LiSbF6 [Fm-3m] by DFT-LDA -> cell volume per atom 14 Å³ per atom
orthorhombic ZnSiN2 [Pna2_1], +1% biaxial strain parallel to (001) by r²SCAN -> cell volume per atom 10 Å³ per atom
Ca4LiB3N6 [Im-3m] by r²SCAN -> cell volume per atom 13 Å³ per atom [lab value: volume 12.86 Å³/atom (diffraction)]
BaTiAs2O8 [P-3], +1.5% biaxial strain in the (0001) plane by HSE -> cell volume per atom 15 Å³ per atom